Computed values

We ran vdW-DF-cx on O5 V2 in P-1 and found that its calculated min. direct gap is 1.863 eV. In the lab, O5 V2 (Pmmn) shows a smallest direct gap of 2.3 eV (powder, diffuse reflectance).
We ran PET-MAD-S 1.6 (machine-learned potential) on Mg1 Sr1 Zn5 in I-4m2 and found that its V/N is 18.5 Å³/atom.
When Fe2GaMoO6 in R3 is calculated with r2SCAN+U, the maximum local moment m_max is 3.94 Bohr magnetons, the saturation magnetization is 0.33 T and the min(E_non-FM) − E_FM is -185.2 meV per magnetic atom.
We ran r2SCAN + spin-orbit coupling on free carriers (electrons) in Mg1 O5 Te2 in Pbcn and found that its thermoelectric power at 300 K and a carrier density of 1e+18 cm⁻³ is -542 uV/K, its thermoelectric power at 300 K and a carrier density of 1e+19 cm⁻³ is -346 uV/K, its thermoelectric power at 300 K and a carrier density of 1e+20 cm⁻³ is -172 uV/K and its thermoelectric power at 300 K and a carrier density of 1e+21 cm⁻³ is -54 uV/K.
When F2 Se3 Sn1 Sr2 in Pnma is calculated with DFT (r2SCAN) (remark: without LO-TO splitting), the highest-frequency Γ mode without LO–TO splitting is 341 cm⁻¹.
We ran hybrid DFT (HSE06) on Cl on the O site (Cl(O)) in Bi1 O3 Sc1 in R3c and found that its (1-/1+) thermodynamic transition level above the valence band edge is 3.54 eV and its (1-/1+) thermodynamic transition level below the conduction band edge is 0.75 eV.
We ran DFT (r2SCAN) on a neutral vacancy on the N sublattice (V(N)) (site 3 of 3) in C6 Cu1 Fe1 K2 N6 in P-1 (32-atom cell, from the pure elements) (remark: doubtful: it includes the strain energy of another functional's geometry) and found that its E_form is 3.84 eV.
When F5 Mg1 Mn1 in P-1 is calculated with hybrid DFT (HSE06), the calculated band-gap energy is 3.69 eV.